LDA run on KMgSb (P4/nmm, #129) finished: volume per atom = 29.9 Å^3/atom; vs expt.: volume 31.65 Å³/atom (diffraction)
vdW-DF3-opt2 run on CuSeS (P2_13, #198) finished: volume per atom = 17.6 Å^3/atom
r²SCAN+rVV10 run on NaAlGe (P4/nmm, #129) finished: volume per atom = 20.9 Å^3/atom; vs expt.: volume 21.46 Å³/atom (diffraction)
r²SCAN+U run on NaPt2CrO6 (P6_3/mcm, #193) finished: volume per atom = 13.9 Å^3/atom
PET-OMat-S (machine-learned potential) run on ScAl2N3 (I-4m2) finished: volume per atom = 11.9 Å^3/atom
PBEsol run on YNiSi (P-6m2, #187) finished: volume per atom = 17.4 Å^3/atom
LDA run on zinc-blende BeS (F-43m) finished: volume per atom = 13.9 Å^3/atom
PBEsol run on rock-salt strontium sulfide (Fm-3m, #225), at 4 GPa finished: volume per atom = 24.9 Å^3/atom; vs expt.: SrS (Fm-3m) at ambient pressure: volume 27.27 Å³/atom (diffraction)
r²SCAN+rVV10 run on BaZnSn (P6_3/mmc, #194) finished: volume per atom = 31.1 Å^3/atom; vs expt.: volume 31.37 Å³/atom (diffraction)
GFN1-xTB (tight binding) run on 3C-gallium phosphide finished: volume per atom = 22.5 Å^3/atom; vs expt.: volume 20.24 Å³/atom (diffraction)
r2SCAN run on Zr5BeSb3 (P6_3/mcm, #193) finished: volume per atom = 20.4 Å^3/atom
r2SCAN run on FeRuP (Pnma, #62), spin-paired calculation finished: volume per atom = 11.5 Å^3/atom
PBEsol run on zinc-blende cadmium telluride, under uniaxial strain of -3% in the [111] direction finished: volume per atom = 33.8 Å^3/atom; vs expt.: unstrained CdTe (F-43m): volume 34.01 Å³/atom (diffraction)
PBE run on Cu2OCl2 (I41/amd) finished: volume per atom = 19.1 Å^3/atom; vs expt.: Cu2OCl2 (Fddd): volume 17.38 Å³/atom (diffraction)
PBE run on Ta2Cu3Ga (P63/mmc) finished: volume per atom = 14.2 Å^3/atom
r2SCAN run on Zr2Tc3Co (R-3m), no spin finished: volume per atom = 16.1 Å^3/atom
PBEsol+D3(BJ) run on zinc-blende indium phosphide, under biaxial strain of +0.75% in the (111) plane finished: volume per atom = 24.9 Å^3/atom; vs expt.: unstrained InP (F-43m): volume 25.27 Å³/atom (diffraction)
r2SCAN run on Mg2InO2(BO3) ludwigite finished: volume per atom = 10.3 Å^3/atom
r²SCAN+rVV10 run on SrZnSnSe4 (Ama2, #40) finished: volume per atom = 27.7 Å^3/atom
r2SCAN run on CrO(AsO4) (Cc, #9) finished: volume per atom = 14.2 Å^3/atom
r2SCAN run on SrLaSi3 (Cmcm, #63) finished: volume per atom = 24.0 Å^3/atom
r2SCAN run on Ca2W2Si2C (I4/mmm, #139) finished: volume per atom = 18.6 Å^3/atom
r2SCAN run on FeCrS3 (C2/m, #12) finished: volume per atom = 18.5 Å^3/atom
GFN1-xTB (tight binding) run on InB3N4 (P-43m) finished: volume per atom = 8.2 Å^3/atom
r2SCAN run on TaBeB (P6_3/mmc, #194) finished: volume per atom = 9.9 Å^3/atom
r2SCAN run on Zr3Cu4Zn (Im-3m, #229) finished: volume per atom = 16.4 Å^3/atom
r2SCAN run on LiScCu2P2 (P-3m1, #164) finished: volume per atom = 14.0 Å^3/atom
PBE run on AlBAs2 (P-4m2, #115) finished: volume per atom = 18.5 Å^3/atom
rev-vdW-DF2 run on Mg3In2As4 (P-43m, #215) finished: volume per atom = 27.2 Å^3/atom
MACE-MPA-0 (machine-learned potential) run on PtAg2 (P-3m1, #164) finished: volume per atom = 16.8 Å^3/atom
PBE run on B2 ZrRu (Pm-3m, #221) finished: volume per atom = 17.5 Å^3/atom; vs expt.: volume 17.16 Å³/atom (diffraction)
optB88-vdW run on CdHgTe2 (P-4m2) finished: volume per atom = 37.2 Å^3/atom